Computed values

When Li2BeGeSe4 (space group Pmn21) is calculated with r2SCAN+rVV10, the bulk modulus is 43 GPa.

When InCuSe₂ (space group Pbam) is calculated with r2SCAN+rVV10, the bulk modulus is 54 GPa. In the lab, InCuSe2 (I-42d) shows a bulk modulus of 72 GPa (X-ray diffraction in a diamond anvil cell).

We ran r2SCAN meta-GGA on Ti₅S₄ (space group I4/m) and found that its bulk modulus is 102 GPa.

We ran r2SCAN+rVV10 on ZnS₂O₆Cl₂ (space group P3̄) and found that its bulk modulus is 13 GPa.

We ran r2SCAN meta-GGA on Sc4MgB4ON2 (space group P-3m1) and found that its bulk modulus is 183 GPa.

When Pt₆NiLa₂B (space group R3̄m) is calculated with r2SCAN meta-GGA, the bulk modulus is 156 GPa.

When Zr5PdIn4 (space group P4/mmm) is calculated with r2SCAN meta-GGA, the bulk modulus is 106 GPa.

We ran r2SCAN meta-GGA on UK₂O₄ (space group I4/mmm) and found that its bulk modulus is 67 GPa.

We ran r2SCAN meta-GGA on AlNbZr₂ (space group Cmcm) and found that its bulk modulus is 118 GPa.

We ran DFT (PBEsol) on InHgAsS (space group R3m) and found that its bulk modulus is 56 GPa.

We ran PET-OMat-S+D3(BJ) (machine-learned potential) on C6N4 (space group Pm-3m) and found that its bulk modulus is 373 GPa.

When Ni₂Mn₃Y (space group Cmmm) is calculated with r2SCAN meta-GGA, the bulk modulus is 97 GPa.

We ran r2SCAN meta-GGA on CaGeB₂O₆ (space group R3̄) and found that its bulk modulus is 143 GPa.

We ran PET-OMat-S (machine-learned potential) on In₃AlRh₂Au₂Fe₄Hf₄ (space group Fmm2) and found that its bulk modulus is 142 GPa.

We ran DFT (PBEsol) on MoTiNb₂ (space group C2/m) and found that its bulk modulus is 186 GPa.

When NpCs₂Cl₆ (space group Fm3̄m) is calculated with DFT (PBEsol), the bulk modulus is 10 GPa.